In2SnTe (space group I-42d), (101) surface, ending in half a plane of In over Te, from the bulk band edges by hybrid DFT (HSE06) -> E_vac − E_CBM 4.41 eV
Nb₇Ti (space group I4/mmm) by DFT (r2SCAN) -> formation enthalpy 0.02 eV atom⁻¹
Ca5ZnPb3 (space group P63/mcm), (10-10) surface, 8.1 Å film by DFT (r2SCAN) -> work function Φ 4.01 eV
Sn₂₃Rh₆Y₇ (space group P3̄m1) by DFT (r2SCAN) -> mean Bader basin volume V_Bader of Y 16.5 Å^3, mean Bader basin volume V_Bader of Rh 21.5 Å^3, mean Bader basin volume V_Bader of Sn 25.7 Å^3
C₁₄H₁₄O₃P₂S (space group P1̄) by hybrid DFT (HSE06) -> calculated smallest direct gap 4.37 eV, calculated band gap with SOC 4.35 eV
MgO (space group F-43m) by DFT (PBEsol) -> V/N 12.0 Å^3/atom [measured: MgO (Fm-3m): volume = 9.34 Å³/atom (diffraction)]
Sn2PtS6 (space group R-3), sheet, 1 layer by r²SCAN+D3(BJ) -> cleavage energy 0.31 J m⁻²
ZnCu₂Mg (space group P4/mmm) by r²SCAN+SOC -> DOS near EF (about ±0.2 eV) 0.252 states/eV per atom
AuAg₆Pt (space group P4/mmm) by DFT (r2SCAN) -> incompressibility 125 GPa
C₂₂H₃₆F₈I₂N₂O₂ (space group P1̄) by r²SCAN+rVV10 -> N quadrupolar coupling constant CQ (absolute value) 3.36 MHz, highest zero-field quadrupole resonance frequency of the N nuclei 3.15 MHz, electric field gradient Vzz at I 125 ×10²¹ V/m², ηQ(I) 0.02, I quadrupolar coupling constant CQ (absolute value) 2082 MHz, highest zero-field quadrupole resonance frequency of the I nuclei 624 MHz
ZnMgTe₂ (space group P3m1) by hybrid DFT (HSE06) -> V/N 31.3 Å^3/atom
ZrHfO₄ (space group Pc), Ga–W complex (GaHf–WHf), ordered arrangement of the alloy atoms by DFT (r2SCAN) (remark: some electrons of Ga_Hf–W_Hf(-4) may be the host's own; a level of Ga_Hf–W_Hf may be missing) -> (2-/4-) defect level above the top of the valence band 4.24 eV
CeBaLiSe₃ (space group Cmcm) by r²SCAN+rVV10 -> hole mass along the a-axis 28 m_0
Be₂ZnS₃ (space group Imm2), temperature: 300 by Boltzmann equation in r²SCAN -> Tr(κL)/3 (r2SCAN, T = 300 K) 29.3 W m⁻¹ K⁻¹, lattice thermal conductivity along the least conductive direction at room temperature (BTE, r2SCAN) 25.88 W m⁻¹ K⁻¹, κL,max/κL,min at room temperature (r2SCAN, BTE) 1.36, average relative linewidth ⟨Γ/ω⟩ at room temperature from the r2SCAN phonon Boltzmann equation 0.60 %, coherence fraction κC/(κP + κC) at room temperature from r2SCAN BTE calculations 0.39 %
Cs2KAg3As2 (space group R-3m) by r²SCAN+rVV10 -> V/N 31.3 Å^3/atom
Cs2Ni3S4 (space group P63/mmc), electrons by r²SCAN+SOC (remark: The undoped crystal's own electrons and holes change the coefficient by 10 μV/K or more up to 10¹⁸ per cm³ at 900 K, and the second set's often at heavier doping and lower temperature too. Those values hang on the gap, and on giving electrons and holes the same relaxation time. r2SCAN usually makes a gap too narrow) -> Seebeck coefficient at room temperature and a carrier concentration of 1e+18 cm⁻³ -696 μV/K, Seebeck coefficient at room temperature and a carrier concentration of 1e+19 cm⁻³ -497 μV/K, Seebeck coefficient at room temperature and a carrier concentration of 1e+20 cm⁻³ -300 μV/K, Seebeck coefficient at room temperature and a carrier concentration of 1e+21 cm⁻³ -110 μV/K
RhCo2Pt2Al5 (space group P4/mmm) by optB88-vdW -> net magnetization 0.07 μB/atom
ZrY₂O₂ (space group I4/mmm), fixed La₂ZrO₂ cell by DFT (r2SCAN) -> calculated band gap 0.00 eV
ZnGeP₂(100) with a TmAu(100) overlayer by r²SCAN+rVV10 (remark: this method failed a lab check: work of separation) -> ideal work of separation 2.81 J m⁻²
CdGeO₃ (space group C2/c) by DFT (r2SCAN) -> elastic stiffness constant C44 48.3 GPa, elastic stiffness constant C55 35.8 GPa, elastic stiffness constant C66 42.9 GPa, elastic stiffness constant C15 20.4 GPa, elastic stiffness constant C25 13.7 GPa, elastic stiffness constant C35 24.7 GPa
AlIrY (space group Pnma) by DFT (r2SCAN) -> elastic stiffness constant C11 184 GPa, elastic stiffness constant C12 111 GPa, elastic stiffness constant C13 84.6 GPa, elastic stiffness constant C22 170 GPa, elastic stiffness constant C23 118 GPa, elastic stiffness constant C33 186 GPa
Pt₄S₃Se₃Te₂ (space group P1), Bi dopant on a Te site (BiTe) (site 1 of 2), 1 out of 4 by MS-B86bl -> DOS near EF (about ±0.4 eV) 0.325 states/eV per atom
La₂OS₂ (space group Pnma) by DFT (r2SCAN) -> bulk-to-shear modulus ratio 2.19, compressional wave velocity 4.49 km s⁻¹, transverse wave speed cT 2.39 km s⁻¹, average sound velocity 2.67 km s⁻¹, Debye temp. 278 K, κL,min 0.63 W m⁻¹ K⁻¹
Re₂WHfN₆ (space group Cmcm) by hybrid DFT (HSE06) -> calculated band gap 0.47 eV
ZnBa₂ (space group I4/mcm) by DFT (r2SCAN) -> lowest ω_opt(Γ) (< 0 if imaginary) 38.14 cm^-1, ρab (phonon-limited, 300 K) 68.20 micro-ohm cm, phonon-limited electrical resistivity ρc at room temperature 56.65 micro-ohm cm, EPC constant λ 0.576, electronic MFP λe (T = 300 K) 3.503 nm
Y3PdCu2 (space group Cmmm) by DFT (r2SCAN) -> bare plasma frequency ωpl 4.73 eV, r.m.s. Fermi speed 5.16 ×10⁵ m/s, resistivity–mean free path product (ρλ) 12.3 ×10⁻¹⁶ Ω m², ħω_p,min 4.16 eV, maximum plasma energy ħω_p 5.19 eV, ρ0λ along the best axis 10.3 ×10⁻¹⁶ Ω m²
Ga₃FeMn₂ (space group P4/mmm) by DFT-LDA -> DOS near EF (about ±0.4 eV) 0.740 states/eV per atom, electron spin polarization in an energy window around EF -33.06 %, max. atomic spin moment ms 2.480 μ_B
C14H11F2N3S (space group P-1) by r²SCAN+rVV10 -> conduction-band density-of-states effective mass 7.2 m_0, effective density of states in the conduction band at room temperature 4.8e+20 cm⁻³, energy separation between the two lowest conduction bands 0.19 eV, mh 34 m_0, mh* (DOS) 14 m_0, effective density of states at the valence band edge at room temperature 1.4e+21 cm⁻³
Mg₂Cd₃Se₄Te (space group R3m) by HISS+SOC -> calculated minimum direct band gap 1.157 eV, hole effective mass mh* harmonically averaged over directions 0.318 m_0
La₂In (space group I4/mmm) by hybrid DFT (HSE06) -> calculated band gap 0.00 eV
Al₃InP₄ (space group P4̄3m), missing In atom (VIn) by hybrid DFT (HSE06) -> (3+/1+) defect level above the top of the valence band 0.97 eV, (3+/1+) defect level below the bottom of the conduction band 1.44 eV, (1+/1-) defect level above the top of the valence band 1.06 eV, (1+/1-) defect level below the bottom of the conduction band 1.35 eV, (1-/2-) defect level above the top of the valence band 1.32 eV, (1-/2-) defect level below the bottom of the conduction band 1.09 eV
CuTlF₄ (space group I4/mcm) by DFT (r2SCAN) -> magnitude of the Cu spin magnetic moment with spin-orbit coupling 0.67 μ_B, total spin magnetization with SOC 0.54 μB per formula unit